Tb's electron affinity is 0.13 eV. The electron affinity of the Se atom is 2.02 eV. The electron affinity of Nd is 0.097 eV. For Ru, the electron affinity is 1.05 eV. The electron affinity of Mg is not positive, as its atom forms no stable anion. In the gas phase, Ba has an electron affinity of 0.14 eV as a free atom. The electron affinity of Ar is not positive, as its atom forms no stable anion. The element I has an electron affinity of 3.06 eV. F has an electron affinity of 3.40 eV. The element Cl has an electron affinity of 3.61 eV.